## B7NP6 (space group R3)
r²SCAN results
remark: without LO-TO splitting
highest zone-center phonon frequency: 861 cm-1

## ZnCaF4 (space group I41/a, No. 88)
r²SCAN results
remark: without LO-TO splitting
highest zone-center phonon frequency: 481 cm-1
experiment: highest zone-centre phonon = 474 cm⁻¹ (scheelite, single crystal, 300 K, Raman scattering)

## sodium hexafluoroplatinate (space group Fm-3m, No. 225)
PET-MAD-S 1.6 (machine-learned potential) results
remark: without LO-TO splitting
highest zone-center phonon frequency: 611 cm-1

## Ni5Pb (space group Cmmm)
GGA-PBEsol results
remark: without LO-TO splitting
highest zone-center phonon frequency: 258 cm-1

## magnesium hafnate (space group R-3, No. 148)
r²SCAN results
remark: without LO-TO splitting
highest zone-center phonon frequency: 675 cm-1

## Sn2BaS3 (space group P-3m1, No. 164)
PET-MAD-S 1.6 (machine-learned potential) results
remark: without LO-TO splitting
highest zone-center phonon frequency: 240 cm-1

## AlCo2RuC (space group P4/mmm, No. 123)
GGA-PBEsol results
remark: without LO-TO splitting
highest zone-center phonon frequency: 673 cm-1

## TaCa2CsO5 (space group Immm, No. 71)
r²SCAN results
remark: without LO-TO splitting
highest zone-center phonon frequency: 726 cm-1

## SrCdCu2As2 (space group P-3m1)
r²SCAN results
remark: without LO-TO splitting
highest zone-center phonon frequency: 192 cm-1

## NbMn2Se6 (space group C2/m, No. 12)
r2SCAN+rVV10 results
remark: without LO-TO splitting
highest zone-center phonon frequency: 278 cm-1

## Ni2HfSi3 (space group P-4m2, No. 115)
SevenNet-l3i5 (machine-learned potential) results
remark: without LO-TO splitting
highest zone-center phonon frequency: 379 cm-1

## platinum(II) sulfide (space group P42/m, No. 84), -0.75% biaxial strain parallel to (001)
GGA-PBEsol results
remark: without LO-TO splitting
highest zone-center phonon frequency: 448 cm-1

## cesium hexafluorohafnate (space group P-3m1, No. 164)
r²SCAN results
remark: without LO-TO splitting
highest zone-center phonon frequency: 581 cm-1

## Ca4Sr4Ba (space group I4/mmm, No. 139)
GGA-PBEsol results
remark: without LO-TO splitting
highest zone-center phonon frequency: 128 cm-1

## V2TiCaO8 (space group I-4m2, No. 119)
PET-MAD-S 1.6 (machine-learned potential) results
remark: without LO-TO splitting
highest zone-center phonon frequency: 939 cm-1

## AuSbS2 (space group Pm, No. 6)
HSE06+D3 results
remark: without LO-TO splitting
highest zone-center phonon frequency: 397 cm-1

## Na2TeF6 (space group P-31m, No. 162)
GGA-PBEsol results
remark: without LO-TO splitting
highest zone-center phonon frequency: 509 cm-1

## indium phosphide, applied [001]–[110] shear of +5.4%
r²SCAN results
remark: without LO-TO splitting
highest zone-center phonon frequency: 301 cm-1
experiment: unstrained InP (zinc blende (B3), F-43m): highest zone-centre phonon = 306.9 cm⁻¹ (confocal micro-Raman)

## BiLaBa2O6 (space group C2/m, No. 12), uniaxial [010] strain of -4.5%
r²SCAN results
remark: without LO-TO splitting
highest zone-center phonon frequency: 666 cm-1

## InB3O6 (space group C2)
r²SCAN results
remark: without LO-TO splitting
highest zone-center phonon frequency: 1527 cm-1

## phi-In2Ag (space group I4/mcm, No. 140)
r²SCAN results
remark: without LO-TO splitting
highest zone-center phonon frequency: 170 cm-1

## MgMoN2 (space group P63/mmc)
GGA-PBEsol results
remark: without LO-TO splitting
highest zone-center phonon frequency: 781 cm-1

## Hf2S (space group P63/mmc), +1.5% biaxial strain in the (0001) plane, other dimensions held
r²SCAN results
remark: without LO-TO splitting
highest zone-center phonon frequency: 303 cm-1

## PbZnAg2S4 (space group I-4, No. 82)
PET-OMat-S (machine-learned potential) results
remark: without LO-TO splitting
highest zone-center phonon frequency: 276 cm-1

## Ir2MoTa (space group I-4m2, No. 119), same cell size and shape as TaFeIr2
r²SCAN results
remark: without LO-TO splitting
highest zone-center phonon frequency: 226 cm-1

## cadmium sulphide (space group R3m, No. 160)
r2SCAN+rVV10 results
remark: without LO-TO splitting
highest zone-center phonon frequency: 301 cm-1
experiment: CdS (F-43m): highest zone-centre phonon = 246 cm⁻¹ (film, 4.1 nm, 100 K, in situ resonant Raman)

## tin niobate (space group R3, No. 146)
r²SCAN results
remark: without LO-TO splitting
highest zone-center phonon frequency: 937 cm-1

## Au2GeS3 (space group Cmc21, No. 36)
GGA-PBEsol results
remark: without LO-TO splitting
highest zone-center phonon frequency: 408 cm-1

## neptunium (space group P4/nmm, No. 129), +1.2% biaxial strain parallel to (001)
r²SCAN results
remark: without LO-TO splitting
highest zone-center phonon frequency: 139 cm-1

## Pt3GdGe (space group P4mm, No. 99)
HISS results
remark: without LO-TO splitting
highest zone-center phonon frequency: 305 cm-1

## Cu2Hf (space group P6/mmm, No. 191)
HSE06 results
remark: without LO-TO splitting
highest zone-center phonon frequency: 225 cm-1

## Ga3RhSc4 (space group P4/mmm, No. 123)
GGA-PBEsol results
remark: without LO-TO splitting
highest zone-center phonon frequency: 275 cm-1